Reported measurements

composition & method & formation enthalpy [kJ/mol] \\
\hline
CuZn (Pm-3m) & experiment & -23.9 \\
Ta2C (P-3m1, derived from data at 1,740 to 1,900 K, at 298 K, from equilibrium pressures of CO) & experiment & -200 \\
V6Si5 (Ibam) & experiment & -557 \\
TiCl3 (R-3, powder, 298.15 K) & experiment & -711.3 \\
BiS0.2Se0.8I (Pnma, 298 K) & experiment & -103.5 \\
In4Te3 (Pnnm, powder, 298.15 K) & experiment & -235.5 \\
ReH4NO4 (I41/a) & experiment & -975.5 \\
ScZn (Pm-3m, 298 K) & experiment & -83 \\
GaP (F-43m, from red phosphorus, at 298 K, by solution calorimetry in liquid tin) & experiment & -103 \\
NaTl (Fd-3m) & experiment & -37.65 \\